Calculated properties

DFT-r2SCAN predicts that Rb2AgAuSe2 in P2/m has a calculated band gap of 1.8 eV.
DFT-PBE gives calcium cyanamide in R$\bar{3}$m a calculated band gap of 3.7 eV.
Measurements on Tc (P63/mmc) find a band gap of 0 eV (a metal, no gap). rSCAN predicts that hcp technetium has a calculated band gap of 0.0 eV.
DFT-HSE06 gives cubic nitrogen dioxide a calculated band gap of 4.5 eV.